| Compound | Symmetry | Case | Functional | Remark | Result | experimental value |
|---|---|---|---|---|---|---|
| (100)-oriented monoclinic Sr2PdIrO6 surface | C2/m, no. 12 | Sr termination above O | DFT (r2SCAN) | The ionisation energy lies outside the usual range, so it may be wrong | outward relaxation of surface Sr atoms relative to the slab center -0.53 Å | - |
| amorphous Ge12Sb14Se46Si28 | - | - | r2SCAN+rVV10 | a learned potential made the glass | harmonic specific heat at 500 K 0.343 J g⁻¹ K⁻¹; harmonic specific heat at 600 K 0.347 J g⁻¹ K⁻¹ | - |
| orthorhombic La2YPdPt2Sn3 | Amm2, no. 38 | - | DFT (r2SCAN) | - | stiffness coefficient c11 152 GPa; stiffness coefficient c12 80.0 GPa; stiffness coefficient c13 76.5 GPa; stiffness coefficient c22 153 GPa; stiffness coefficient c23 61.8 GPa; stiffness coefficient c33 157 GPa | - |
| orthorhombic AlOCl | Pmmn, no. 59 | - | r2SCAN + SOC | - | spin-splitting energy ΔE (VB) 0.00 meV; valence-band spin-splitting coefficient α 0.00 eV Å; spin-orbit-induced spin splitting in the conduction band 0.00 meV; CB spin-splitting coefficient α 0.00 eV Å | - |
| monoclinic SnIBr2 | C2/m, no. 12 | (001) in-plane biaxial strain of -3% | r2SCANh | - | calculated direct band gap 3.107 eV | - |
| CuAlSnSe4 | I-4 | - | DFT (r2SCAN) | signs depend on the cell's orientation | second-order nonlinear coefficient d14 79.6 pm/V; second-order nonlinear coefficient d31 22.9 pm/V | - |
| triclinic Eu2(C2O4)(HPO3)2·4H2O | P-1, no. 2 | - | DFT (r2SCAN) | - | conduction-band effective mass 18.00 m_0 | - |
| tetragonal Y2Pd4CuP3 | P-4m2, no. 115 | - | DFT (r2SCAN) | - | atomic volume 16.7 Å^3/atom | - |
| SrTiO3/CaZr0.5Ti0.5O3 on NaNbO3(001) | - | - | a dielectric-dependent hybrid + SOC | this method failed a lab check: barrier for electrons | CBO (CaZr0.5Ti0.5O3 − SrTiO3) 0.916 eV | - |
| Cu3AuF8 | C2/m | - | rVV10 | not the ground state | magnetic moment 0.17 Bohr magnetons per atom | - |
| orthorhombic Si3N4 | Pmn21, no. 31 | - | DFT (r2SCAN) | - | atomic volume 10.3 Å^3/atom | Si3N4 (P63/m): volume 10.39 Å³/atom (150 K, diffraction) |
| BaSnSi2O6 | Cmcm | - | DFT (r2SCAN) | - | stiffness coefficient c11 186 GPa; stiffness coefficient c12 30.4 GPa; stiffness coefficient c13 44.8 GPa; stiffness coefficient c22 123 GPa; stiffness coefficient c23 30.2 GPa; stiffness coefficient c33 218 GPa | - |
| trigonal BaCu2GeS4 | P3121, no. 152 | electrons | r2SCAN + SOC | - | peak τ-scaled power factor σS²/τ at 300 K 6.9 ×10¹⁰ W/(m K² s); peak τ-scaled power factor σS²/τ at 600 K 16 ×10¹⁰ W/(m K² s); peak τ-scaled power factor σS²/τ at 900 K 23 ×10¹⁰ W/(m K² s) | - |
| tetragonal BaMnSb2 | P4/nmm, no. 129 | using the SrMnSb2 cell parameters | DFT (r2SCAN) | - | largest atomic spin magnetic moment 4.200 Bohr magnetons | BaMnSb2 (I4/mmm): ordered moment 3.95 μB (for Mn, at 4 K, by neutron diffraction, on a single crystal) |
| Y2Au | Pnma | - | HSE12 | - | electronic DOS in a window of about ±0.4 eV centered on the Fermi energy 0.571 states/eV per atom | - |
| tetragonal Sr2GaNbO6 | I4/m, no. 87 | oxygen vacancy, Wyckoff 4e, x = 0, y = 0, z = 0.25 | r2SCAN with HSE06 band edges | further charges may be stable | (0/2+) charge transition level above the VBM 3.49 eV; (0/2+) charge transition level below the CBM 1.47 eV; (−/0) charge transition level above the VBM 4.16 eV; (−/0) charge transition level below the CBM 0.79 eV; (2−/−) charge transition level above the VBM 4.47 eV; (2−/−) charge transition level below the CBM 0.48 eV | - |
| RhAl6 | Cmcm | - | DFT (r2SCAN) | - | ρ × λ (worst axis) 17.5 ×10⁻¹⁶ Ω m² | - |
| tetragonal LaZnPO | P4/nmm, no. 129 | - | r2SCAN + SOC | The undoped crystal's own electrons and holes change the coefficient by 10 μV/K or more up to 10¹⁸ per cm³ at 900 K, and the second set's often at heavier doping and lower temperature too. Those values hang on the gap, and on giving electrons and holes the same relaxation time. r2SCAN usually makes a gap too narrow. HSE06 gives these bands a gap of 1.40 eV | S_a (undoped, 600 K) -291 μV K⁻¹; S_a (undoped, 900 K) -196 μV K⁻¹; Seebeck coefficient along c at zero doping and T = 600 K -381 μV K⁻¹; Seebeck coefficient along c at zero doping and T = 900 K -263 μV K⁻¹ | - |
| tetragonal TbCoGa5 | P4/mmm, no. 123 | - | DFT (r2SCAN) | - | principal EFG component V_zz at the Co site -0.61 ×10²¹ V/m²; Co-site field-gradient asymmetry parameter 0.00; abs(C_Q) for Co 6.17 MHz; highest ν_NQR(Co) 1.32 MHz | - |
| ZrWAg | P4/nmm | - | DFT (PBEsol) | - | C33 158.1 GPa; C44 68.27 GPa; orientationally averaged unscreened plasma frequency 4.357 eV; Drude plasma frequency for light polarized in the basal plane 4.601 eV; intraband plasma energy for polarisation parallel to the c axis 3.820 eV; direction-averaged resistivity scaling figure of merit (ρ_0λ) 13.02 10⁻¹⁶ Ω m² | - |
| Ta2VO6 | P42/mnm | - | r2SCAN+U | - | a-axis CTE at 300 K 2.2 10⁻⁶/K; coefficient of linear thermal expansion (CLTE) parallel to b at 300 K 2.2 10⁻⁶/K; coefficient of thermal expansion (CTE) in the c direction at 300 K 8.1 10⁻⁶/K | - |
| tetragonal La4BiSb2 | I-42d, no. 122 | - | r2SCAN+rVV10 | - | La 5d contribution to N(E_F) in states per eV per La atom 1.56; La 4f contribution to N(E_F) in states per eV per La atom 0.12; Bi 6s contribution to N(E_F) in states per eV per Bi atom 0.008; Bi 6p contribution to N(E_F) in states per eV per Bi atom 0.15; Sb 5s contribution to N(E_F) in states per eV per Sb atom 0.009; Sb 5p contribution to N(E_F) in states per eV per Sb atom 0.14 | - |
| tetragonal Hf3RhCu2 | P4/mmm, no. 123 | - | r2SCAN+SOC | - | atomic volume 16.8 Å^3/atom | - |
| tetragonal CeReCl7 | P42/mmc, no. 131 | - | r2SCAN+U | - | atomic volume 34.3 Å^3/atom | - |